First-principles data

* SnGaAu₆ in R-3, no. 148: r²SCAN small-sphere absorption in water over the 400–700 nm range 15 μm²/μm³, small-sphere absorption in water over the 700–1350 nm range 3.4 μm²/μm³
* InIrFeTi in F-43m, no. 216: r²SCAN cell volume per atom 15.3 Å³/atom
* Au(111) on CaTiO3(001) (orthorhombic perovskite structure): r²SCAN+rVV10 (remark: this method failed a lab check: a work of adhesion's change between two substrates) work of separation W_sep 0.72 J/m^2, work of adhesion Wad (at most 2γ_metal) 0.72 J/m^2, wetting angle 114 °
* Ca2NiGe2 in C2/m: r²SCAN modulus of elasticity in shear 39 GPa, Young's modulus 96 GPa
* (11-2)-oriented La₆N₃SeS₂ surface in C2/m, no. 12, top layer 3 La, then N₃SeS₂: r²SCAN vacuum work function 1.91 eV
* ZrTi2Ni4Sb4 in I-42m, electrons: r²SCAN + SOC (remark: The undoped crystal's own electrons and holes change the coefficient by 10 μV/K or more up to 10¹⁸ per cm³ at 600 K and up to 10¹⁹ at 900 K, and the second set's often at heavier doping and lower temperature too. Those values hang on the gap, and on giving electrons and holes the same relaxation time. HSE06 gives these bands a gap of 0.92 eV) Seebeck coefficient S at T = 600 K and doping concentration 1e+18 cm⁻³ -645 μV/K, Seebeck coefficient S at T = 600 K and doping concentration 1e+19 cm⁻³ -494 μV/K, Seebeck coefficient S at T = 600 K and doping concentration 1e+20 cm⁻³ -299 μV/K, Seebeck coefficient S at T = 600 K and doping concentration 1e+21 cm⁻³ -125 μV/K
* hexagonal InSc₃ in P6₃/mmc, no. 194: BLYP net magnetization 0.30 Bohr magnetons per atom [observed: saturation moment per atom = 0.038 μB (approximate)]
* (11-21)-oriented Nb₂BaO₆ surface in P-31m, no. 162: r²SCAN surface formation energy 0.74 J/m^2
* CsCoCl₃·2H₂O in Pcca, no. 54: r²SCAN+U net magnetization 0.00 Bohr magnetons per atom
* AgFe₂Sc₈ in Imm2, no. 44: r²SCAN plasma energy 1.44 eV, rms electron group velocity at EF 1.47 ×10⁵ m/s, resistivity–mean free path product (ρλ) 37.3 ×10⁻¹⁶ Ω m², smallest principal plasma frequency 0.89 eV, maximum plasma energy ħω_p 2.02 eV, resistivity × MFP along the best axis 19.3 ×10⁻¹⁶ Ω m²
* MgBaSi in P4/nmm, no. 129: r²SCAN + SOC (remark: The undoped crystal's own electrons and holes change the coefficient by 10 μV/K or more up to 10²⁰ per cm³ at 300 K, up to 10²⁰ at 600 K and up to 10²¹ at 900 K, and the second set's often at heavier doping and lower temperature too. Those values hang on the overlap, and on giving electrons and holes the same relaxation time. r2SCAN can close a real gap. HSE06 gives these bands no gap) relaxation-time-normalized electrical conductivity of the undoped crystal at 300 K 28 ×10¹⁸ per Ω m s, relaxation-time-normalized electrical conductivity of the undoped crystal at 600 K 29 ×10¹⁸ per Ω m s, relaxation-time-normalized electrical conductivity of the undoped crystal at 900 K 31 ×10¹⁸ per Ω m s
* Ca₄NTe₂ in I4/mmm, no. 139: r²SCAN+rVV10 2p orbital population per N atom (occupied states) 4.9, centre of gravity of the occupied N 2p states with respect to the Fermi energy -3.63 eV, 5s orbital population per Te atom (occupied states) 1.8, centre of gravity of the occupied Te 5s states with respect to the Fermi energy -13.29 eV, 5p orbital population per Te atom (occupied states) 5.3, centre of gravity of the occupied Te 5p states with respect to the Fermi energy -4.95 eV
* ordered WTe₀.₅Se₁.₅ in P-6m2, no. 187: r²SCAN+rVV10 me* (DOS) 2.3 m_0, effective density of states in the conduction band at 300 K 8.6e+19 cm^-3, ΔE to next CB 0.00 eV, effective mass (holes) 0.90 m_0, valence band DOS mass 2.0 m_0, effective density of states at the valence band edge at 300 K 7e+19 cm^-3
* Sc₃C₂ in P-3m1, no. 164, at p = 5 GPa: r²SCAN lowest Γ-point phonon frequency excluding acoustic modes (imaginary reported as negative) 139.9 cm⁻¹
* TaBa₂ScO₆ in Amm2, no. 38, using the ScPb₂TaO₆ cell parameters: HSE06 calculated band gap Eg 2.96 eV [observed: unstrained TaBa2ScO6 (Fm-3m): band gap = 4.66 eV (powder, diffuse reflectance)]
* Al₂BeSiN₄ in I-42m, no. 121: G0W0 with the Bethe-Salpeter equation (from r²SCAN) calculated Eg^opt (G0W0+BSE) 5.26 eV, lowest direct excitonic transition energy from G₀W₀ and the Bethe–Salpeter equation 5.26 eV, calculated exciton binding energy Eb accounted for in the optical band gap 0.25 eV
* Mn₂EuAs₂ in P-3m1, no. 164: r²SCAN europium site moment 6.80 μB [observed: ordered moment = 7 μB (trigonal CaAl2Si2-type, single crystal, for Eu, magnetisation)]
* amorphous (Al₂O₃)₀.₅₃₅(La₂O₃)₀.₂₁₉(ZrO₂)₀.₂₄₆: r²SCAN+rVV10 (remark: a learned potential made the glass) ion-clamped dielectric constant 3.46, static dielectric constant 15.7
* Cs2PS5 in P-1: r²SCAN+rVV10 effective mass mn* for electrons 3° away from the a axis 1.7 m_0, me* at 3° from the (010) plane normal 13 m_0
* Be2HfO4 in C222: HSE06 calculated band gap Eg 3.97 eV
* Ca3Fe2W2O12 in Pm: r²SCAN+U crystal density 5.79 g/cm³
* ordered Mg₀.₁₂₅Cd₀.₈₇₅Te in F-43m, no. 216, Teᵢ: r²SCAN+rVV10 with HSE06 band edges (+2/+1) CTL above the VBM 0.19 eV, (+2/+1) CTL below the CBM 1.56 eV, (+1/0) CTL above the VBM 0.39 eV, (+1/0) CTL below the CBM 1.37 eV
* ordered ZnS₀.₆₂₅Te₀.₃₇₅ in P3m1, no. 156: PBEsol lowest Γ-point phonon frequency excluding acoustic modes (imaginary reported as negative) 24.66 cm⁻¹, lattice thermal conductivity (κxx + κyy + κzz)/3 at 300 K 6.832 W m-1 K-1, lattice thermal conductivity κ⊥ (normal to c) at 300 K 7.690 W m-1 K-1, lattice thermal conductivity (κxx + κyy + κzz)/3 at 300 K with one isotope per element 7.044 W m-1 K-1
* marinite Li₂CoS₂O₈: HSE06 calculated band gap Eg 5.00 eV